Calculated properties

compound, symmetry, case, theory, surface ionization energy [eV], experiment
columbite-type SnO2, -, (110) slab, DFT (r2SCAN), 7.47, "SnO2 (rutile, P42/mnm): surface ionisation energy 8.5 eV"
Li5NBr2, Immm, "(100) surface, ending in Li5NBr2 over Li5NBr2, from the bulk band edges", DFT (r2SCAN), 4.30, -
monoclinic MoWS2Se2, C2/m, "freestanding sheet, 2-layer stack", HSE06+D3, 6.22, -
monoclinic WPO4F, C2/c, "(001) slab, top layer O, then O and W, from the bulk band edges", hybrid DFT (HSE06), 7.88, -